Computed values

chalcopyrite zinc germanium arsenide [I-42d, no. 122], (110) plane strained biaxially by +1.2%
functional: LC-ωPBE
average volume per atom: 21.8 A^3/atom
expt.: unstrained ZnGeAs2 (I-42d): volume = 22.40 Å³/atom (diffraction)

Nb2NiIr [P4/mmm, no. 123]
functional: r²SCAN
interband ε_2 at 3 eV: 20
interband ε_2 at 5 eV: 12

NdAlH6 [R-3m, no. 166]
functional: r²SCAN
remark: has imaginary modes
softest phonon mode frequency (negative if unstable): -143 cm⁻¹
upper limit of the phonon spectrum: 1722 cm⁻¹

IrPd3Cu4 [P4/mmm, no. 123]
functional: HSE06
density of states within about 0.2 eV of the Fermi energy: 0.554 states/eV per atom